Computed values

PBEsol+DMFT predicts that tetragonal CoFeNbMg (space group P4/nmm, #129) (1 + 1 superlattice) has a Sommerfeld coefficient γ of 3.692 mJ/(mol K²).

PBEsol+DMFT predicts that rhombohedral V2CGa (space group R-3m, #166) has a Sommerfeld coefficient γ of 6.600 mJ/(mol K²).

r²SCAN predicts that SrRhSi2 (space group Cmcm) has a distance to the convex hull of 62 meV per atom, a cohesive energy Ec of 4.85 eV per atom, a density of states at the Fermi level of 0.32 per eV per atom, a γ_band of 3.08 mJ/(mol K²) and a density ρ of 5.13 g/cm³.

PBEsol+DMFT predicts that orthorhombic GaFe3N (space group Cmcm, #63) (+1.5% biaxial strain in the (001) plane) has a Sommerfeld coefficient γ of 109.80 mJ/(mol K²).

r²SCAN gives triclinic Cu8Ba8O19 (space group P1, #1) a distance to the convex hull of 39 meV per atom, a cohesive energy Ec of 4.66 eV per atom, a density of states at the Fermi level of 0.16 per eV per atom, a γ_band of 13.3 mJ/(mol K²) and a density ρ of 6.16 g/cm³.

PBEsol+DMFT gives orthorhombic ordered Nb0.25Ta0.75 (space group Immm, #71) (at 8 GPa) a Sommerfeld coefficient γ of 3.081 mJ/(mol K²).

r²SCAN gives trigonal Zn2Ni2Sr3As4 (space group P-3m1, #164) a distance to the convex hull of 57 meV per atom, a cohesive energy Ec of 3.49 eV per atom, a density of states at the Fermi level of 0.43 per eV per atom, a γ_band of 11.1 mJ/(mol K²) and a density ρ of 5.60 g/cm³.

r2SCAN+rVV10 predicts that amorphous 62.6In2O3–29.3SnO2–8.1ZrO2 (mol%) (remark: a learned potential made the glass) has a vibrational contribution to the entropy at 300 K of 2.63 k_B per atom and a zero-point energy of 61.9 meV per atom.

r²SCAN gives orthorhombic SnSr2N2 (space group Cmce, #64) a vibrational entropy S_vib at T = 50 K of 14.5 J/(mol K), a vibrational entropy S_vib at T = 100 K of 48.0 J/(mol K), a vibrational entropy S_vib at T = 200 K of 105.0 J/(mol K), a vibrational entropy S_vib at T = 298 K of 146.5 J/(mol K), a vibrational entropy S_vib at T = 600 K of 228.0 J/(mol K) and a vibrational entropy S_vib at T = 1000 K of 290.0 J/(mol K).

PBEsol, harmonic gives antiperovskite InNd3C a PBEsol first phonon gap edge ratio (upper/lower, 1 if gapless) of 1, a phonon zero-point energy (ZPE) with the PBEsol functional of 26.9 meV per atom and a PBEsol vibrational entropy S_vib at 298 K of 206.0 J/(mol K).

r²SCAN predicts that tetragonal InAg2EuS4 (space group I-42m, #121) has a distance to the convex hull of 40 meV per atom, a cohesive energy Ec of 3.68 eV per atom, a density of states at the Fermi level of 0.78 per eV per atom, a γ_band of 14.72 mJ/(mol K²) and a density ρ of 5.63 g/cm³.

r2SCAN+rVV10 gives monoclinic SnZnCu2Te2Se2 (space group C2, #5) a vibrational entropy S_vib at T = 50 K of 50.4 J/(mol K), a vibrational entropy S_vib at T = 100 K of 129.6 J/(mol K), a vibrational entropy S_vib at T = 200 K of 244.8 J/(mol K), a vibrational entropy S_vib at T = 298 K of 320.0 J/(mol K), a vibrational entropy S_vib at T = 600 K of 456.0 J/(mol K) and a vibrational entropy S_vib at T = 1000 K of 557.6 J/(mol K).

r²SCAN gives tetragonal SnInZn2Sr (space group I4mm, #107) a distance to the convex hull of 41 meV per atom, a cohesive energy Ec of 2.46 eV per atom, a density of states at the Fermi level of 0.23 per eV per atom, a γ_band of 2.65 mJ/(mol K²), a density ρ of 6.18 g/cm³ and a formation enthalpy with spin-orbit coupling of -0.379 eV per atom.

PBEsol+DMFT gives orthorhombic Al3Au2PtTi2Hf (space group Amm2, #38) a Sommerfeld coefficient γ of 10.098 mJ/(mol K²).

r2SCAN+rVV10 gives a-Si0.77B0.23O0.313N1.048 (remark: a learned potential made the glass) a vibrational contribution to the entropy at 300 K of 1.20 k_B per atom and a zero-point energy of 117 meV per atom.

PBEsol predicts that β-yttrium disilicate (Y2Si2O7) has an average linear CTE at 300 K of 1.108 10⁻⁶/K, a mean Gruneisen parameter ⟨γ⟩ (300 K) of 0.211, an isobaric heat capacity at 300 K of 190.4 J/(mol K) and an entropy S at T = 298.15 K of 186.9 J/(mol K). Measurements on it find a linear thermal expansion coefficient of 4.73 10⁻⁶/K (powder, 298.15 to 1773.15 K, high-temperature X-ray diffraction).